DFT results

Task: estimate the r²SCAN+rVV10 result for sodium diuranate (C2/m).
Answer: B_0 76 GPa

Q: What does r2SCAN give for CaAg₄ (I4/m)?
A: The B_0 is 64 GPa.

Task: estimate the r²SCAN+rVV10 result for C3H6N8Na2O4 (P-1).
Answer: B_0 27 GPa

Task: estimate the r2SCAN result for Pd2PtAgAu4 (P4/mmm).
Answer: B_0 166 GPa

Q: What does r2SCAN give for CaIr(BO₃)₂ (R-3)?
A: The B_0 is 141 GPa.

Q: What does r2SCAN give for Y₂Cu₃GaAl₄ (P-4m2)?
A: The B_0 is 97 GPa.

Q: What does r2SCAN give for PrCoSb₂ (P4/nmm)?
A: The B_0 is 73 GPa.

Q: What does PET-OMat-S (machine-learned potential) give for TaWMo₂P₄ (Amm2)?
A: The B_0 is 209 GPa.

Task: estimate the r2SCAN result for Sr₂Ag₄GaSn₃ (P-4m2).
Answer: B_0 58 GPa

Q: What does PBEsol give for Pb₂CdS₂Se (P-3m1)?
A: The B_0 is 65 GPa.

Task: estimate the MACE-MPA-0 (machine-learned potential) result for In₂Ga₃P₃Te₂Se (Pmm2).
Answer: B_0 47 GPa

Q: What does r2SCAN give for EuRhGe₃ (I4mm)?
A: The B_0 is 96 GPa.
In the lab, it shows a bulk modulus of 73 GPa (powder, synchrotron XRD in helium).